Calculated properties

HSE06 gives W₂SnO₈ [P2/c, no. 13] an electronic contribution to the dielectric constant of 4.14, an optical refractive index of 2.03, a birefringence Δn of 0.112, a below-gap reflectance of 0.116 and an electronic polarizability volume of 16.5 Å³ per formula unit.
HSE06 gives K₃CrO₆H₆ [R3̄c, no. 167] an electronic contribution to the dielectric constant of 2.48, an optical refractive index of 1.58, a birefringence Δn of 0.052, a below-gap reflectance of 0.050 and an electronic polarizability volume of 14.3 Å³ per formula unit.
r²SCAN and HSE06 predicts that PtAuTeO6 [C2/c] has an electronic contribution to the dielectric constant of 6.20, an ionic dielectric constant of 4.08, an optical refractive index of 2.49, a birefringence Δn of 0.279, a below-gap reflectance of 0.182 and an electronic polarizability volume of 17.4 Å³ per formula unit.
BLYP predicts that CsCl-type CsBr [Pm-3m] has an electronic contribution to the dielectric constant of 2.75. Measurements on CsBr (Pm-3m) find an electronic permittivity of 2.8.